{"compound": "Li1 Na1 Se3 Zr1", "space_group": "C2/m, monoclinic", "system": "(001) plane strained biaxially by -1.6%", "method": "hybrid DFT (HSE06)", "computed smallest valence-to-conduction band gap at the same k-point [eV]": 2.049, "strain energy per atom [meV/atom]": 3.506, "average in-plane stress (σxx + σyy)/2 (tensile > 0) [GPa]": -1.604}
{"compound": "Au2Cr2O7", "space_group": "C2/m", "system": "on the lattice of Ag2Cr2O7", "method": "hybrid DFT (HSE06)", "computed smallest valence-to-conduction band gap at the same k-point [eV]": 0.771}
{"compound": "Se2 W1", "space_group": "P-6m2, hexagonal", "method": "HSE06+D3", "computed smallest valence-to-conduction band gap at the same k-point [eV]": 2.142, "experiment": "Se2 W1 (P63/mmc): smallest direct gap 1.69 eV (0 K, reflectance of the A exciton)"}
{"compound": "Ag2 Ba1 Ge1 S1 Se3", "space_group": "P1, triclinic", "system": "ε_[100] = -1%, uniaxial", "method": "hybrid DFT (HSE06)", "computed smallest valence-to-conduction band gap at the same k-point [eV]": 1.425, "strain energy per atom [meV/atom]": 0.350, "axial stress under uniaxial loading (tensile positive) [GPa]": -0.418}
{"compound": "TlSe-type InGaSe2", "system": "ε_[110] = +1.6%, uniaxial", "method": "hybrid DFT (HSE06)", "computed smallest valence-to-conduction band gap at the same k-point [eV]": 0.362, "strain energy per atom [meV/atom]": 0.658, "axial stress under uniaxial loading (tensile positive) [GPa]": 0.499}
{"compound": "wurtzite-stannite MgCu2SiS4", "system": "(010) plane strained biaxially by -3.6%", "method": "DFT-LDA", "computed smallest valence-to-conduction band gap at the same k-point [eV]": 1.865, "experiment": "unstrained MgCu2SiS4 (orthorhombic, Pmn21): band gap 3.2 eV"}
{"compound": "SrSnF6", "space_group": "Fm-3m", "method": "hybrid DFT (HSE06)", "computed smallest valence-to-conduction band gap at the same k-point [eV]": 8.103}
{"compound": "Cl6 Ge1 Rb1 Sc1", "space_group": "P312, trigonal", "system": "(10-10) plane strained biaxially by -2.25%", "method": "GAM", "computed smallest valence-to-conduction band gap at the same k-point [eV]": 3.209}
{"compound": "Al4 Bi1 P1 Sb2", "space_group": "P-4m2, tetragonal", "method": "AM05", "computed smallest valence-to-conduction band gap at the same k-point [eV]": 0.491}
{"compound": "1T-HfSe2", "space_group": "P-3m1, trigonal", "system": "-1.5% strain along the [11-20] axis, no transverse cell relaxation", "method": "CAM-B3LYP", "computed smallest valence-to-conduction band gap at the same k-point [eV]": 4.660, "experiment": "unstrained HfSe2 (1T, P-3m1): smallest direct gap 2.02 eV (reflectivity)"}
{"compound": "Cd2 Mg1 S3", "space_group": "Immm, orthorhombic", "method": "AM05", "computed smallest valence-to-conduction band gap at the same k-point [eV]": 0.680}
{"compound": "KNa2ZnH5", "space_group": "Immm", "system": "-0.5% biaxial strain in the (001) plane", "method": "B3PW91", "computed smallest valence-to-conduction band gap at the same k-point [eV]": 3.389}
{"compound": "KFeO3", "space_group": "R-3", "method": "hybrid DFT (HSE06)", "computed smallest valence-to-conduction band gap at the same k-point [eV]": 2.551, "max. atomic spin moment ms [Bohr magnetons]": 2.827}
{"compound": "Cl6 Po1 Rb2", "space_group": "Fm-3m, cubic", "method": "hybrid DFT (HSE06)", "computed smallest valence-to-conduction band gap at the same k-point [eV]": 4.263}
{"compound": "C26H10F4S4", "space_group": "P2_1/c, monoclinic", "system": "at p = 1.5 GPa", "method": "rVV10", "computed smallest valence-to-conduction band gap at the same k-point [eV]": 1.946}
{"compound": "Ge5 Se3 Sn2 Te4", "space_group": "Cm, monoclinic", "system": "(100) plane strained biaxially by +3%", "method": "vdW-DF-cx", "computed smallest valence-to-conduction band gap at the same k-point [eV]": 0.252}
{"compound": "PbMgSn3Se2Te3", "space_group": "Amm2", "method": "r²SCAN50", "computed smallest valence-to-conduction band gap at the same k-point [eV]": 2.359}
{"compound": "In1 Te1", "space_group": "R-3m, rhombohedral", "method": "PBE0", "computed smallest valence-to-conduction band gap at the same k-point [eV]": 1.414, "experiment": "In1 Te1 (I4/mcm): band gap 0.22 eV (polycrystal, optical absorption)"}
{"compound": "Ru1 Se4 W2", "space_group": "P-1, triclinic", "system": "(100)-oriented surface, 13.1 Å slab", "method": "DFT (r2SCAN)", "computed smallest valence-to-conduction band gap at the same k-point [eV]": 0.723}
{"compound": "Hg2 S3 Te2 Zn3", "space_group": "R3m, rhombohedral", "method": "HISS", "computed smallest valence-to-conduction band gap at the same k-point [eV]": 0.341}
{"compound": "ClF", "space_group": "P21/c", "system": "at 4.5 GPa", "method": "rVV10", "computed smallest valence-to-conduction band gap at the same k-point [eV]": 1.480}
{"compound": "F", "space_group": "I4/m, tetragonal", "system": "at p = 0.5 GPa", "method": "DD-PBE0", "computed smallest valence-to-conduction band gap at the same k-point [eV]": 12.80}
{"compound": "Ba2AgP", "space_group": "R3m", "method": "SOGGA11-X", "computed smallest valence-to-conduction band gap at the same k-point [eV]": 2.893}
{"compound": "Bi1 Br1 Te1", "space_group": "P6_3mc, hexagonal", "method": "rev-vdW-DF2", "computed smallest valence-to-conduction band gap at the same k-point [eV]": 1.075, "experiment": "Bi1 Br1 Te1 (P3m1): smallest direct gap 0.5 eV (295 K, absorption edge)"}